Calculated properties

r2SCAN, of the electrons alone, at long wavelengths gives tetragonal YVO<sub>4</sub> (I4<sub>1</sub>/amd) a birefringence δ of 0.187 and a refraction index of 1.994. In the lab, it shows a size of the birefringence of 0.2225 (single crystal, at 633 nm, 298 K) and a refractive index of 1.98 (zircon type, at 589 nm, synthetic).

r2SCAN with the coupling to phonons gives hexagonal SrPtC<sub>3</sub> (P6/mmm) an electronic specific heat coefficient γ calculated with r2SCAN of 2.93 mJ/(mol K²).

r2SCAN+rVV10 predicts that Rb2TaAgPo4 (C2) has a mean sound velocity (Debye average) of 0.97 km s⁻¹, a longitudinal sound velocity along the fastest direction of 2.50 km s⁻¹, a minimum acoustic velocity v<sub>min</sub> over all propagation directions of 0.34 km s⁻¹, a Z<sub>ac</sub> (polycrystalline) of 12.8 MRayl and a κ<sub>min</sub> (Cahill, 300 K) of 0.18 W/(m·K).

GGA-PBEsol gives tetragonal BaCu<sub>2</sub>Se<sub>2</sub> (I4/mmm) a volume of 20.6 Å3/atom. Experiment gives it a volume of 21.52 Å³/atom (diffraction).

r2SCAN+rVV10 predicts that orthorhombic NaMgPO<sub>4</sub> (Pna2<sub>1</sub>) has a volume of 12.6 Å3/atom. As measured, NaMgPO4 (P212121) has a volume of 10.93 Å³/atom (diffraction).

PW91 gives tetragonal HfNbC<sub>2</sub> (P4/mmm) a computed E<sub>g</sub> of 0.00 eV.

r²SCAN predicts that BaAuIn3 (I4mm) has a highest Γ-point phonon frequency without LO–TO splitting of 148 1/cm, a min. optical phonon freq. of 46 1/cm and a frequency of Ba vibrating in phase with its periodic images of 76 1/cm.

GGA-PBEsol predicts that cubic NaAg<sub>2</sub>Sb (Fm-3m) has a mass per unit volume of 7.492 g/cm³, a ⟨d<sub>NN</sub>⟩ of 2.961 angstrom, an a of 6.837 angstrom and an Ag-site bond length averaged over the 8 nearest neighbours of 2.961 angstrom.

r2SCAN+U gives trigonal FeO<sub>2</sub> (P-31m) a heat of formation of -1.21 eV per atom.

r2SCAN+U predicts that Ba2Fe2O5 (R-3m) has a mass per unit volume of 5.16 g/cm³.

GGA-PBE gives hexagonal LaAuGe (P6<sub>3</sub>mc) (remark: doubtful) a density of states within about 0.2 eV of the Fermi energy of 0.144 states/eV per atom.

HSE gives tetragonal Li<sub>6</sub>NI<sub>2</sub>Br (I4/m) a computed E<sub>g</sub> of 3.54 eV.